Calculated properties

In experiments on DyPdSn (Pnma), the volume is 21.63 Å³/atom (diffraction). With r²SCAN, we obtain for DyPdSn (Pnma) an atomic volume of 22 Å³/atom.

Experiment gives unstrained SiC (F-43m) a volume of 10.35 Å³/atom (diffraction). Calculations on 3C-SiC (F-43m) (-0.5% biaxial strain in the (001) plane) with PBE+D3(BJ) yield an atomic volume of 10 Å³/atom.

Calculations on RbNaTiTe3 (Cmcm) with r2SCAN+rVV10 yield an atomic volume of 37 Å³/atom.

With r²SCAN, we obtain for Ca2Pb5Sb (P4/mmm) an atomic volume of 29 Å³/atom.

With GGA-PBE, we obtain for Pb4Te3Se (Pm-3m) an atomic volume of 34 Å³/atom.

With r2SCAN+rVV10, we obtain for MgInGaTe4 (I-4) an atomic volume of 33 Å³/atom.

With DFT-LDA, we obtain for BaCd (R-3m) an atomic volume of 34 Å³/atom.

Calculations on Si3C (P-4m2) with PET-OMAD-S (machine-learned potential) yield an atomic volume of 15 Å³/atom.

Calculations on Sr3Sb2O2Te4 (C2/m) with r2SCAN+rVV10 yield an atomic volume of 29 Å³/atom.

Measurements on ZrC (Fm-3m) at ambient pressure find a volume of 12.98 Å³/atom (298 K, diffraction). Calculations on B1 ZrC (at 16 GPa) with GGA-PBE yield an atomic volume of 12 Å³/atom.

Experiment gives GeO2 (P42/mnm) a volume of 9.21 Å³/atom (diffraction). Calculations on alpha-PbO2-type GeO2 with r²SCAN yield an atomic volume of 9 Å³/atom.

With r²SCAN, we obtain for HoAl3C3 (P6_3/mmc) an atomic volume of 12 Å³/atom.